Values from experiment

formula, source, unit cell volume
"Er2S3 (P21/m, Z = 6, diffraction)", experimental, "688.4 Å³, or 22.95 Å³ per atom"